Calculated properties

According to HSE06 hybrid DFT, bismuth dioxide (BiO$_2$) (P2/c, no. 13) has a calculated electronic band gap of 1.22 eV. As measured, BiO2 (C2/c) has an optical gap of 2.0 eV (at an unstated temperature).
At the r2SCAN meta-GGA level, RbKSn4 (Imm2) shows a calculated electronic band gap of 0.00 eV.
According to GW (G0W0 from LDA), zinc-blende InP (F-43m) (+1.5% uniaxial strain along [001]) has a calculated electronic band gap of 1.20 eV. As measured, unstrained InP (F-43m) has a band gap of 1.35 eV (300 K).
According to r2SCAN meta-GGA, Mg$_2$N$_4$WZn (Pmn2$_1$, no. 31) has a calculated electronic band gap of 3.57 eV.
At the DFT (PBEsol) level, Cu$_4$OS (P$\bar{4}$3m, no. 215) shows a calculated electronic band gap of 1.07 eV.
According to r2SCAN meta-GGA, AlBe$_3$Ni$_2$ (P6/mmm, no. 191) has a calculated electronic band gap of 0.00 eV.
At the DD-r2SCANH level, Ca$_2$H$_2$(CN$_2$) (P$\bar{3}$m1, no. 164) shows a calculated electronic band gap of 5.31 eV.
At the r2SCAN+D4 level, NaCl-type germanium arsenide shows a calculated electronic band gap of 0.00 eV. Measurements on GeAs (monoclinic layered, C2/m) find a band gap of 0.8 eV (single crystal, 77 K, scanning tunnelling spectroscopy).
At the r2SCAN meta-GGA level, CHfOZr (P4/mmm, no. 123) shows a calculated electronic band gap of 0.00 eV.
At the HSE06@PBE level, InGa3Al2As6 (P3m1) (-1% biaxial strain in the (11-20) plane) shows a calculated electronic band gap of 1.00 eV.
At the HSE06 hybrid DFT level, B$_2$KO$_6$Ta (R$\bar{3}$, no. 148) shows a calculated electronic band gap of 5.15 eV.
According to r2SCAN meta-GGA, Li3AuS2 (Ibam) has a calculated electronic band gap of 2.39 eV.